Calculated properties

compound	space group	experiment	method	atomic volume [A^3/atom]
rhombohedral aluminium carbide	-	volume = 11.42 Å³/atom (diffraction)	DFT (r2SCAN)	11.4
Sc3NiGa2Al3	P-62m	-	DFT (r2SCAN)	17.0
Tl3Nd2HoS6	C2/m, no. 12	-	r2SCAN+rVV10	26.9
HfNbMoIr	F-43m, no. 216	-	DFT (r2SCAN)	16.9